Computed values

BaCoGa (space group P4/nmm) by r2SCAN+rVV10 -> energy above the ground-state hull 197 meV atom⁻¹, atomisation energy per atom 3.55 eV/atom, total density of states (TDOS) at EF 0.58 per eV per atom, band-structure Sommerfeld coefficient γ_band 4.08 mJ/(mol K²), ρ 5.14 g cm⁻³
AuAg (space group P-6m2) by r2SCAN -> lowest zone-centre optic mode frequency (negative when imaginary) 57.79 cm^-1, direction-averaged CLTE at 300 K 18.63 ×10⁻⁶ K⁻¹, basal-plane linear expansion coefficient α⊥ at 300 K 19.99 ×10⁻⁶ K⁻¹, linear thermal expansion coefficient parallel to the c axis at 300 K 15.91 ×10⁻⁶ K⁻¹, overall Grueneisen parameter (T = 300 K) 3.025, molar heat capacity at constant pressure and 300 K 51.80 J/(mol K); vs measured: Au0.5Ag0.5 (alloy, Fm-3m): linear thermal expansion coefficient 16.4 10⁻⁶/K (273 to 373 K, weighing in water at several temperatures)
Ca₄Y₃ScSe₈ (space group R-3m) by r2SCAN -> energy above the ground-state hull 30 meV atom⁻¹, atomisation energy per atom 4.93 eV/atom, total density of states (TDOS) at EF 0.43 per eV per atom, band-structure Sommerfeld coefficient γ_band 16.2 mJ/(mol K²), ρ 4.71 g cm⁻³
IrCo₅Ag₂ (space group Amm2), [001] axis strained uniaxially by +1% by PBEsol+DMFT -> electronic heat capacity coefficient 280.72 mJ/(mol K²)
MgHf₃Pt₂ (space group Pmc2₁) by r2SCAN -> energy above the ground-state hull 28 meV atom⁻¹, atomisation energy per atom 6.18 eV/atom, total density of states (TDOS) at EF 0.59 per eV per atom, band-structure Sommerfeld coefficient γ_band 8.34 mJ/(mol K²), ρ 13.17 g cm⁻³, energy of formation including the spin-orbit interaction -0.833 eV/atom
Sr₂AuGa₇ (space group P4mm) by r2SCAN -> energy above the ground-state hull 1 meV atom⁻¹, atomisation energy per atom 3.22 eV/atom, total density of states (TDOS) at EF 0.29 per eV per atom, band-structure Sommerfeld coefficient γ_band 6.7 mJ/(mol K²), ρ 6.81 g cm⁻³, energy of formation including the spin-orbit interaction -0.542 eV/atom
La₂₁Fe₈Sn₇C₁₂ (space group Fm-3m) by r2SCAN -> energy above the ground-state hull 0.0 meV atom⁻¹, atomisation energy per atom 5.38 eV/atom, total density of states (TDOS) at EF 0.36 per eV per atom, band-structure Sommerfeld coefficient γ_band 40.8 mJ/(mol K²), ρ 6.35 g cm⁻³, energy of formation including the spin-orbit interaction -0.504 eV/atom
TaMnTe2 (space group P21/c) by PBEsol+DMFT (remark: doubtful: the k-mesh, or the interpolation on it, may be too coarse) -> electronic heat capacity coefficient 11.640 mJ/(mol K²)
Mo₂O₃ (space group R-3c) by PBEsol+DMFT -> electronic heat capacity coefficient 1.220 mJ/(mol K²)
Ti₄GeN₂ (space group Cmcm) by r2SCAN -> energy above the ground-state hull 46 meV atom⁻¹, atomisation energy per atom 6.01 eV/atom, total density of states (TDOS) at EF 0.46 per eV per atom, band-structure Sommerfeld coefficient γ_band 7.56 mJ/(mol K²), ρ 5.63 g cm⁻³
NiRhO₄ (space group I4₁md) by r2SCAN+U -> energy above the ground-state hull 83 meV atom⁻¹, total density of states (TDOS) at EF 0.47 per eV per atom, band-structure Sommerfeld coefficient γ_band 6.72 mJ/(mol K²), ρ 6.36 g cm⁻³
Sc₂TaRu₃Si₃ (space group Amm2) by PBEsol+DMFT -> electronic heat capacity coefficient 7.587 mJ/(mol K²)
MoAs₂ (space group C2/m) by PBEsol+DMFT -> electronic heat capacity coefficient 2.694 mJ/(mol K²)
BaCaPd4 (space group F-43m) by r2SCAN -> energy above the ground-state hull 47 meV atom⁻¹, atomisation energy per atom 4.06 eV/atom, total density of states (TDOS) at EF 0.31 per eV per atom, band-structure Sommerfeld coefficient γ_band 4.44 mJ/(mol K²), ρ 8.26 g cm⁻³
Y₃ThH₆ (space group R-3m) by r2SCAN, harmonic -> r2SCAN ratio of the top to the bottom of the first phonon gap (1 if gapless) 4.48, zero-point energy EZP from r2SCAN phonons 124.4 meV atom⁻¹, vibrational contribution to the entropy at 298 K using the r²SCAN functional 168 J/(mol K)
Sc8Ta (space group I4/mmm) by r2SCAN -> energy above the ground-state hull 121 meV atom⁻¹, atomisation energy per atom 4.34 eV/atom, total density of states (TDOS) at EF 1.14 per eV per atom, band-structure Sommerfeld coefficient γ_band 24.21 mJ/(mol K²), ρ 4.18 g cm⁻³, energy of formation including the spin-orbit interaction 0.119 eV/atom
Sr₂NbVO₆ (space group I4/m) by r2SCAN+U -> vibrational entropy at 50 K 14 J/(mol K), vibrational entropy at 100 K 55 J/(mol K), vibrational entropy at 200 K 142 J/(mol K), vibrational entropy at 298 K 214 J/(mol K), vibrational entropy at 600 K 367 J/(mol K), vibrational entropy at 1000 K 489 J/(mol K)
Ni4Cu3Sn (space group Pmma) by r2SCAN -> energy above the ground-state hull 58 meV atom⁻¹, atomisation energy per atom 4.20 eV/atom, total density of states (TDOS) at EF 0.50 per eV per atom, band-structure Sommerfeld coefficient γ_band 9.44 mJ/(mol K²), ρ 9.49 g cm⁻³, energy of formation including the spin-orbit interaction -0.009 eV/atom
AgIn₂Te₃ (space group Imm2) by r2SCAN+rVV10 -> energy above the ground-state hull 100 meV atom⁻¹, atomisation energy per atom 2.93 eV/atom, total density of states (TDOS) at EF 0.23 per eV per atom, band-structure Sommerfeld coefficient γ_band 3.30 mJ/(mol K²), ρ 5.87 g cm⁻³, energy of formation including the spin-orbit interaction -0.258 eV/atom
Ti2Co (space group I4/mmm) by PBEsol+DMFT -> electronic heat capacity coefficient 8.712 mJ/(mol K²); vs measured: Ti2Co (Fd-3m): Sommerfeld coefficient 5.85 mJ/(mol K²) (by heat capacity, on a single crystal)
MoC4O4F6 (space group P-1) by r2SCAN+U+rVV10 -> CV at 50 K 61 J/(mol K), CV at 100 K 112 J/(mol K), CV at 200 K 180 J/(mol K), CV at 298 K 225 J/(mol K), CV at 600 K 306 J/(mol K), CV at 1000 K 344 J/(mol K)
VNbP2 (space group Pmc21) by PBEsol+DMFT -> electronic heat capacity coefficient 5.920 mJ/(mol K²)
NbV₂Rh (space group P4₂/mmc) by r2SCAN -> energy above the ground-state hull 77 meV atom⁻¹, atomisation energy per atom 5.58 eV/atom, total density of states (TDOS) at EF 0.61 per eV per atom, band-structure Sommerfeld coefficient γ_band 5.76 mJ/(mol K²), ρ 8.41 g cm⁻³
Ba2Pd2Zn15 (space group R-3m) by r2SCAN -> energy above the ground-state hull 71 meV atom⁻¹, atomisation energy per atom 2.06 eV/atom, total density of states (TDOS) at EF 0.29 per eV per atom, band-structure Sommerfeld coefficient γ_band 13.1 mJ/(mol K²), ρ 7.36 g cm⁻³
ZrNbPd₁₂Sb₂ (space group I4/mmm) by PBEsol+DMFT -> electronic heat capacity coefficient 18.16 mJ/(mol K²)
Ca₅Ga₂N₄ (space group Cmce) by r2SCAN -> heat capacity per unit mass at 300 K 0.602 J g⁻¹ K⁻¹, electronic contribution to the heat capacity 1 J/(mol K)
Ir₂GeAs (space group Pmc2₁) by r2SCAN -> energy above the ground-state hull 45 meV atom⁻¹, atomisation energy per atom 5.58 eV/atom, total density of states (TDOS) at EF 0.16 per eV per atom, band-structure Sommerfeld coefficient γ_band 1.52 mJ/(mol K²), ρ 14.02 g cm⁻³, energy of formation including the spin-orbit interaction -0.301 eV/atom
Cu₂TiS₃ (space group C2/m) by r2SCAN -> vibrational entropy at 50 K 17.4 J/(mol K), vibrational entropy at 100 K 54.0 J/(mol K), vibrational entropy at 200 K 123.0 J/(mol K), vibrational entropy at 298 K 174.0 J/(mol K), vibrational entropy at 600 K 273.0 J/(mol K), vibrational entropy at 1000 K 348.0 J/(mol K)
La₁₂Co₆Si (space group Im-3) by r2SCAN -> energy above the ground-state hull 98 meV atom⁻¹, atomisation energy per atom 4.27 eV/atom, total density of states (TDOS) at EF 0.66 per eV per atom, band-structure Sommerfeld coefficient γ_band 29.6 mJ/(mol K²), ρ 6.57 g cm⁻³
Nb₃Pd (space group Pm-3n) by PBEsol -> lowest zone-centre optic mode frequency (negative when imaginary) 82.77 cm^-1, direction-averaged CLTE at 300 K 6.553 ×10⁻⁶ K⁻¹, overall Grueneisen parameter (T = 300 K) 1.653, molar heat capacity at constant pressure and 300 K 99.32 J/(mol K), S(298.15 K) 142.48 J/(mol K)
RuIrF6 (space group P312) by r2SCAN -> CV at 50 K 27.2 J/(mol K), CV at 100 K 70.4 J/(mol K), CV at 200 K 129.6 J/(mol K), CV at 298 K 160.0 J/(mol K), CV at 600 K 188.0 J/(mol K), CV at 1000 K 195.2 J/(mol K)
Mg₂Fe₁₂P₇ (space group Pm) by r2SCAN -> energy above the ground-state hull 34 meV atom⁻¹, atomisation energy per atom 4.32 eV/atom, total density of states (TDOS) at EF 0.40 per eV per atom, band-structure Sommerfeld coefficient γ_band 19.9 mJ/(mol K²), ρ 5.99 g cm⁻³